Within PBEsol+DMFT, W2IrNi in Pmmm is found to have an electronic specific heat coefficient of 7.048 mJ/(mol K²).

Within DFT-r2SCAN, Sc₄Co₂RhZn in R3̄m is found to have an E_above_hull of 30 meV atom⁻¹, an energy of cohesion of 4.56 eV atom⁻¹, a DOS at EF of 0.34 per eV per atom, a bare Sommerfeld coefficient of 6.40 mJ/(mol K²) and a D_calc of 5.81 g/cm3.

Within DFT-r2SCAN, BaGaF₆ in R3̄m is found to have an E_above_hull of 96 meV atom⁻¹, an energy of cohesion of 4.27 eV atom⁻¹, a DOS at EF of 0.57 per eV per atom, a bare Sommerfeld coefficient of 10.72 mJ/(mol K²) and a D_calc of 4.72 g/cm3.

Within r²SCAN+rVV10, Na₂SrZnBi₂ in Pmc2₁ is found to have an E_above_hull of 0.0 meV atom⁻¹, an energy of cohesion of 2.44 eV atom⁻¹, a DOS at EF of 0.005 per eV per atom, a bare Sommerfeld coefficient of 0.066 mJ/(mol K²), a D_calc of 5.86 g/cm3 and a formation energy per atom including spin-orbit coupling of -0.596 eV atom⁻¹.

Within DFT-r2SCAN, HfSnO4 in Cmmm is found to have a constant-volume heat capacity at 50 K of 15.6 J/(mol K), a constant-volume heat capacity at 100 K of 45.0 J/(mol K), a constant-volume heat capacity at 200 K of 88.8 J/(mol K), a constant-volume heat capacity at 298 K of 112.8 J/(mol K), a constant-volume heat capacity at 600 K of 138.0 J/(mol K) and a constant-volume heat capacity at 1000 K of 145.2 J/(mol K).

Within DFT-r2SCAN, La3Pt7Ga4 in C2/m is found to have an E_above_hull of 26 meV atom⁻¹, an energy of cohesion of 5.54 eV atom⁻¹, a DOS at EF of 0.38 per eV per atom, a bare Sommerfeld coefficient of 12.3 mJ/(mol K²), a D_calc of 12.68 g/cm3 and a formation energy per atom including spin-orbit coupling of -1.021 eV atom⁻¹.

Sr₃Ni₂Sn₄ in C2/m was studied in DFT-r2SCAN, where its E_above_hull equals 55 meV atom⁻¹, its energy of cohesion equals 3.62 eV atom⁻¹, its DOS at EF equals 0.54 per eV per atom, its bare Sommerfeld coefficient equals 11.52 mJ/(mol K²), its D_calc equals 5.96 g/cm3 and its formation energy per atom including spin-orbit coupling equals -0.536 eV atom⁻¹.

BaSn₃ in R3̄m was studied in DFT-r2SCAN, where its E_above_hull equals 68 meV atom⁻¹, its energy of cohesion equals 3.41 eV atom⁻¹, its DOS at EF equals 0.50 per eV per atom, its bare Sommerfeld coefficient equals 4.68 mJ/(mol K²), its D_calc equals 6.35 g/cm3 and its formation energy per atom including spin-orbit coupling equals -0.455 eV atom⁻¹. As measured, BaSn3 (P63/mmc) has a formation enthalpy of -194.6 kJ/mol, or -0.5042 eV/atom.

Zr3Zn3C in Fd-3m was studied in DFT-r2SCAN, where its constant-volume heat capacity at 50 K equals 39.9 J/(mol K), its constant-volume heat capacity at 100 K equals 100.8 J/(mol K), its constant-volume heat capacity at 200 K equals 142.8 J/(mol K), its constant-volume heat capacity at 298 K equals 157.5 J/(mol K), its constant-volume heat capacity at 600 K equals 170.1 J/(mol K) and its constant-volume heat capacity at 1000 K equals 172.9 J/(mol K).

YSc₂Ru₂ in P4/mbm was studied in DFT-r2SCAN, where its E_above_hull equals 112 meV atom⁻¹, its energy of cohesion equals 5.34 eV atom⁻¹, its DOS at EF equals 0.43 per eV per atom, its bare Sommerfeld coefficient equals 5.10 mJ/(mol K²) and its D_calc equals 6.55 g/cm3.

Ni₆PtPd in Cm was studied in PBEsol+DMFT, where its electronic specific heat coefficient equals 112.80 mJ/(mol K²).

PbTi₂O₅ in Pmmn was studied in DFT-r2SCAN, where its constant-volume heat capacity at 50 K equals 32.8 J/(mol K), its constant-volume heat capacity at 100 K equals 71.2 J/(mol K), its constant-volume heat capacity at 200 K equals 124.8 J/(mol K), its constant-volume heat capacity at 298 K equals 153.6 J/(mol K), its constant-volume heat capacity at 600 K equals 184.8 J/(mol K) and its constant-volume heat capacity at 1000 K equals 193.6 J/(mol K).

Within PBEsol+DMFT, Ni2Te in P63/mmc is found to have an electronic specific heat coefficient of 8.598 mJ/(mol K²).

Sc₄Pd₃Ga in R3̄m was studied in DFT-r2SCAN, where its E_above_hull equals 1 meV atom⁻¹, its energy of cohesion equals 4.76 eV atom⁻¹, its DOS at EF equals 0.52 per eV per atom, its bare Sommerfeld coefficient equals 9.84 mJ/(mol K²) and its D_calc equals 6.51 g/cm3.

K4GeO4 in P-1 was studied in DFT-r2SCAN, where its constant-volume heat capacity at 50 K equals 54.9 J/(mol K), its constant-volume heat capacity at 100 K equals 114.3 J/(mol K), its constant-volume heat capacity at 200 K equals 167.4 J/(mol K), its constant-volume heat capacity at 298 K equals 190.8 J/(mol K), its constant-volume heat capacity at 600 K equals 214.2 J/(mol K) and its constant-volume heat capacity at 1000 K equals 220.5 J/(mol K).

Within a learned potential, harmonic, on a structure that the potential relaxed and DFT didn't, Ba₇GdAlZrTi₆O₂₄ in R3m (element: Gd) is found to have an ω_upper/ω_lower of the lowest phonon gap (MLIP, 1 if none) of 1.07, a vibrational zero-point energy calculated with a machine learning force field of 61.0 meV atom⁻¹, a harmonic lattice entropy at 298 K from ML force field phonons of 844 J/(mol K), an average vibrational frequency of Gd from a machine-learning potential of 87 cm-1 and a MLIP-predicted per-axis RMS thermal displacement of Gd atoms at 298 K of 0.119 Å.

Within DFT-r2SCAN, LaAu₄ in I4/mmm is found to have an E_above_hull of 31 meV atom⁻¹, an energy of cohesion of 4.16 eV atom⁻¹, a DOS at EF of 0.30 per eV per atom, a bare Sommerfeld coefficient of 3.50 mJ/(mol K²), a D_calc of 14.15 g/cm3 and a formation energy per atom including spin-orbit coupling of -0.627 eV atom⁻¹.

Ti₂MoNi in P4/mmm was studied in DFT-PBEsol, where its lowest q = 0 optical phonon frequency ν_opt (minus sign if imaginary) equals 115.0 cm-1, its coefficient of linear expansion at room temperature averaged over the three principal axes equals 8.388 10⁻⁶/K, its in-plane (⊥ c) coefficient of linear thermal expansion at room temperature equals 9.684 10⁻⁶/K, its linear thermal expansion coefficient parallel to the c axis at room temperature equals 5.794 10⁻⁶/K, its Grüneisen γ(300 K) equals 1.579 and its constant-pressure heat capacity (Cp) at room temperature equals 96.48 J/(mol K).

Co₂NbSe₃ in P2₁/m was studied in r²SCAN+rVV10, where its E_above_hull equals 91 meV atom⁻¹, its energy of cohesion equals 4.68 eV atom⁻¹, its DOS at EF equals 0.04 per eV per atom, its bare Sommerfeld coefficient equals 0.60 mJ/(mol K²) and its D_calc equals 6.27 g/cm3.

La₂Au₃Ga₅ in Ibam was studied in DFT-r2SCAN, where its E_above_hull equals 0.0 meV atom⁻¹, its energy of cohesion equals 3.99 eV atom⁻¹, its DOS at EF equals 0.41 per eV per atom, its bare Sommerfeld coefficient equals 9.7 mJ/(mol K²), its D_calc equals 9.83 g/cm3 and its formation energy per atom including spin-orbit coupling equals -0.778 eV atom⁻¹.

Mn5Rh6In in Immm was studied in DFT-r2SCAN, where its E_above_hull equals 6 meV atom⁻¹, its energy of cohesion equals 4.71 eV atom⁻¹, its DOS at EF equals 0.59 per eV per atom, its bare Sommerfeld coefficient equals 16.6 mJ/(mol K²) and its D_calc equals 9.66 g/cm3.

hexagonal K₂SiF₆ in P6₃mc was studied in DFT-r2SCAN, where its vibrational entropy S_vib at T = 50 K equals 25.2 J/(mol K), its vibrational entropy S_vib at T = 100 K equals 73.8 J/(mol K), its vibrational entropy S_vib at T = 200 K equals 157.5 J/(mol K), its vibrational entropy S_vib at T = 298 K equals 222.3 J/(mol K), its vibrational entropy S_vib at T = 600 K equals 360.0 J/(mol K) and its vibrational entropy S_vib at T = 1000 K equals 469.8 J/(mol K). In the lab, K2SiF6 (Fm-3m) shows a standard entropy of 226 J/(mol K) (298 K).

Within DFT-r2SCAN, PdAuSb₄ in P2₁/c is found to have an E_above_hull of 0.0 meV atom⁻¹, an energy of cohesion of 3.16 eV atom⁻¹, a DOS at EF of 0.45 per eV per atom, a bare Sommerfeld coefficient of 6.36 mJ/(mol K²), a D_calc of 9.03 g/cm3 and a formation energy per atom including spin-orbit coupling of -0.213 eV atom⁻¹.

Within PBEsol+DMFT, NiCoS2 in P-4m2 (+1% uniaxial strain along [100]) is found to have an electronic specific heat coefficient of 15.484 mJ/(mol K²).

glassy tungsten-tantalum-nickel (62 at.% W, 27 at.% Ta and 11 at.% Ni) was studied in DFT-r2SCAN (remark: a learned potential made the glass; some cells are partly ordered), where its electronic density of states at the Fermi energy equals 0.76 per eV per atom and its noninteracting Sommerfeld coefficient equals 2.2 ×10⁻⁴ k_B/K per atom.

Within DFT-r2SCAN, Ni₆IrPd in P4/mmm is found to have an E_above_hull of 32 meV atom⁻¹, an energy of cohesion of 4.87 eV atom⁻¹, a DOS at EF of 1.13 per eV per atom, a bare Sommerfeld coefficient of 21.28 mJ/(mol K²), a D_calc of 11.55 g/cm3 and a formation energy per atom including spin-orbit coupling of 0.020 eV atom⁻¹.

La₄Au₃Ga in Pmm2 was studied in DFT-r2SCAN, where its E_above_hull equals 35 meV atom⁻¹, its energy of cohesion equals 4.42 eV atom⁻¹, its DOS at EF equals 0.85 per eV per atom, its bare Sommerfeld coefficient equals 16.00 mJ/(mol K²), its D_calc equals 9.05 g/cm3 and its formation energy per atom including spin-orbit coupling equals -0.836 eV atom⁻¹.

CaVIrGe₂ in I4̄m2 was studied in PBEsol+DMFT, where its electronic specific heat coefficient equals 27.625 mJ/(mol K²).

Y₈GeSe₃S₃ in R3̄m was studied in DFT-r2SCAN, where its E_above_hull equals 16 meV atom⁻¹, its energy of cohesion equals 5.45 eV atom⁻¹, its DOS at EF equals 0.37 per eV per atom, its bare Sommerfeld coefficient equals 13.1 mJ/(mol K²) and its D_calc equals 5.13 g/cm3.

CaLaPd₄Si₄ in P4/mmm was studied in DFT-r2SCAN, where its E_above_hull equals 3 meV atom⁻¹, its energy of cohesion equals 4.99 eV atom⁻¹, its DOS at EF equals 0.51 per eV per atom, its bare Sommerfeld coefficient equals 12.0 mJ/(mol K²) and its D_calc equals 6.66 g/cm3.

Within DFT-r2SCAN, InTa2S4 in Imm2 is found to have an E_above_hull of 1 meV atom⁻¹, an energy of cohesion of 5.41 eV atom⁻¹, a DOS at EF of 0.32 per eV per atom, a bare Sommerfeld coefficient of 5.18 mJ/(mol K²), a D_calc of 6.48 g/cm3 and a formation energy per atom including spin-orbit coupling of -1.101 eV atom⁻¹.

YAP (YAlO₃) was studied in r²SCAN, quasi-harmonic to first order, at constant pressure, with the electrons' part, if any, where its r2SCAN isobaric heat capacity at room temperature equals 91.5 J/(mol K). As measured, it has a heat capacity of 91.3 J/(mol K) (298 K, quoted from Aggarwal et al.).